DFT results

We ran r2SCAN on Bi1 In2 Y5 (space group I4/mcm, tetragonal) and found that its electrons outside the atoms per formula unit is 0.29. When Ca1 Ga2 Zn2 (space group I4/mmm, tetragonal) is calculated with r2SCAN, the permittivity at 633 nm (ε1) is -13 and the permittivity at 633 nm (ε2) is 17. We ran r2SCAN on Ba2 Ga2 O6 Sr1 (space group I4/mmm, tetragonal) and found that its electron mass (in the ab plane) is 0.31 m_e and its electron mass (along c) is 0.97 m_e. We ran r2SCAN on cubic Lu2O3 and found that its mean Bader basin volume (Lu) is 12.3 Å³ and its mean Bader basin volume (O) is 15.0 Å³. We ran r2SCAN on L10 CoPt (space group P4/mmm) and found that its colour CIELAB (L*) is 84, its colour CIELAB (a*) is -1, its colour CIELAB (b*) is 0.00 and its colour CIELAB (C*) is 1. When Mg on Cu's site in CuMgVO4 (space group Cmcm) (in the growth that favours it most) is calculated with r²SCAN with HSE06 band edges (remark: further charges may be stable), the formation energy with Fermi level at valence band top (charge +1) is -0.24 eV and the formation energy with Fermi level at valence band top (charge 0) is 1.49 eV. We ran r²SCAN+rVV10 on Pm-3m RbAu(110) on I-42d CuInSe2(110) and found that its work of separation is 0.762 J/m², its shortest distance across is 2.79 Å and its interface dipole is -2.34 eV. We ran r2SCAN on K2 O6 S2 (space group P321, trigonal) (remark: signs depend on the cell's orientation) and found that its second-harmonic coefficient (d11) is -0.07 pm/V. We ran r²SCAN with the gap of HSE06, with independent particles on Ga2 N4 Sr1 Zn2 (space group P4/m, tetragonal) and found that its film's extinction coefficient k at 193 nm is 1.29 and its film's refractive index n at 193 nm is 2.64. We ran r2SCAN on Cu1 Ru1 Y1 (space group Cmcm, orthorhombic) and found that its mean Bader charge (Y) is 1.59 e, its mean Bader charge (Ru) is -0.93 e and its mean Bader charge (Cu) is -0.67 e. We ran PBE on T′-phase Nd2CuO4 and found that its volume is 14 Å³/atom. Experiment gives it a volume of 13.45 Å³/atom (20 K, diffraction). We ran r2SCAN on In1 S6 Ta2 (space group P-3m1, trigonal) and found that its mean Bader basin volume (In) is 16.4 Å³, its mean Bader basin volume (Ta) is 12.0 Å³ and its mean Bader basin volume (S) is 26.0 Å³. When LaRu2SiAs (space group I4mm) is calculated with HSE06, the density of states within about 0.4 eV of the Fermi level is 0.326 states/eV per atom. We ran r2SCAN on V3PtBe8 (space group P3m1) and found that its resistivity times mean free path along worst axis is 37.7 ×10⁻¹⁶ Ω m² and its spin polarisation of current is 66 %. When UO2(OH)2 (space group Cmce) is calculated with r²SCAN+rVV10 (remark: without LO-TO splitting), the highest zone-center phonon frequency is 3461 cm-1. We ran r²SCAN+SOC on electron transport in Ba1 O6 Ta2 (space group Pbam, orthorhombic) and found that its Seebeck coefficient at 900 K (doping 1e+18 per cm³) is -743 μV/K, its Seebeck coefficient at 900 K (doping 1e+19 per cm³) is -545 μV/K, its Seebeck coefficient at 900 K (doping 1e+20 per cm³) is -348 μV/K and its Seebeck coefficient at 900 K (doping 1e+21 per cm³) is -160 μV/K. We ran r²SCAN+rVV10 on Al1 As1 Br6 (space group C2/m, monoclinic) and found that its electron density of states mass is 2.0 m_e, its effective density of conduction states at 300 K is 6.9e+19 per cm³, its distance to the next conduction band is 0.34 eV, its hole mass is 3.4 m_e, its hole density of states mass is 4.6 m_e and its effective density of valence states at 300 K is 2.5e+20 per cm³. When electron transport in Be1 P2 (space group P21/c, monoclinic) is calculated with HSE06+SOC, the highest power factor over relaxation time (300 K) is 9.9 ×10¹⁰ W/(m K² s), the highest power factor over relaxation time (600 K) is 26 ×10¹⁰ W/(m K² s) and the highest power factor over relaxation time (900 K) is 46 ×10¹⁰ W/(m K² s). When In7S10 (space group R32) is calculated with r²SCAN and r²SCAN+rVV10 (remark: signs depend on the cell's orientation), the Pockels coefficient (r41) is -1.38 pm/V and the Pockels coefficient (r11) is -0.44 pm/V. When a Tm_Ca center in Ca1 O7 Si2 Zr1 (space group C2, monoclinic) is calculated with HSE06 (remark: further charges may be stable; 4f levels left out), the transition level above valence band (+1/0) is 5.80 eV and the transition level below conduction band (+1/0) is 0.80 eV. When C8H10Ag2N6O4S (space group C2/c, monoclinic) is calculated with r²SCAN+rVV10, the elastic constant (C11) is 47.3 GPa, the elastic constant (C12) is 20.0 GPa, the elastic constant (C13) is 25.8 GPa, the elastic constant (C22) is 33.0 GPa, the elastic constant (C23) is 25.0 GPa and the elastic constant (C33) is 38.7 GPa. When ordered Ga0.5Al0.5N (space group P3m1, trigonal) is calculated with HSE06, the theoretical band gap is 4.2 eV. When Co1 Mg4 (space group I4/m, tetragonal) is calculated with SevenNet-l3i5 (machine-learned potential), the lowest optical phonon at the zone centre (negative if imaginary) is 141.7 cm⁻¹. When Cr7 Mo1 (space group R-3m, rhombohedral) is calculated with r2SCAN, the electrons per atom (filled shells, Mo 4d) is 5.3, the band centre from the Fermi level (filled shells, Mo 4d) is -2.89 eV, the electrons per atom (filled shells, Cr 3d) is 5.0 and the band centre from the Fermi level (filled shells, Cr 3d) is -2.55 eV.